First-principles data

Formula & Symmetry & Method & Bulk modulus B0 [GPa] & lab value \\
\hline
ordered MgS0.5Se0.25Te0.25 & I-42m & MACE-MPA-0 (machine-learned potential) & 48 & - \\
Bi2Sb2SeTe5 & Cm & PET-MAD-S 1.6+D3(BJ) (machine-learned potential) & 31 & - \\
Bi2MgBa & I4/mmm & r2SCAN+rVV10 & 35 & - \\
AlB2-type chromium diboride & - & optB86b-vdW & 261 & bulk modulus = 240.2 GPa (single crystal, 300 K, rectangular parallelepiped resonance) \\
Rb4Sn2Te7 & C2 & r2SCAN+rVV10 & 13 & - \\
SnAlPt5 & P4/mmm & PET-OMat-S (machine-learned potential) & 170 & - \\
GaZnAu2La & I-4m2 & DFT (PBEsol) & 102 & - \\
CuLaCaS3 & Pnma & r2SCAN meta-GGA & 70 & - \\